Laboratory data

Researchers measured CHON2 (P41212, Z = 16, 102 K, diffraction) and found that its volume of the conventional unit cell is 881 Å³.
Researchers measured KYbO2 (α-NaFeO2 type, R-3m, hexagonal axes, Z = 3, X-ray powder diffraction) and found that its volume of the conventional unit cell is 184 Å³.
When LiAl (δ, cubic, Fd-3m, 16 atoms per cell) is measured, the volume of the conventional unit cell is 258 Å³.
When MnCuSb (F-43m, Z = 4, X-ray powder diffraction) is measured, the volume of the conventional unit cell is 227 Å³.
Researchers measured Tm2CuTe2S2O14 (P-1, 21 atoms per cell, 298 K, diffraction) and found that its volume of the conventional unit cell is 277 Å³.
When Zr4Fe4Si7 (I4/mmm, Z = 4, diffraction) is measured, the volume of the conventional unit cell is 868 Å³.
Researchers measured ZrOS (P213, Z = 4) and found that its volume of the conventional unit cell is 185 Å³.
When Ti(Bi3O5)4 (I23, Z = 2, polycrystal, 295 K, X-ray diffraction) is measured, the volume of the conventional unit cell is 1050 Å³.
Researchers measured Ba2ScNbO6 (Fm-3m, Z = 4, X-ray powder diffraction) and found that its volume of the conventional unit cell is 558 Å³.
When AlN (P63mc, 4 atoms per cell, 300 K) is measured, the volume of the conventional unit cell is 42 Å³.
When Ho5Rh3 (P63/mcm, Z = 2, diffraction) is measured, the volume of the conventional unit cell is 360 Å³.
Researchers measured RbPbI3 (orthorhombic NH4CdCl3 type (delta), Pnma, 20 atoms per cell, 300 K, Pnma setting, neutron powder diffraction) and found that its volume of the conventional unit cell is 849 Å³.
When La3CuGeS7 (P63, 24 atoms per cell, 296 K, diffraction) is measured, the volume of the conventional unit cell is 538 Å³.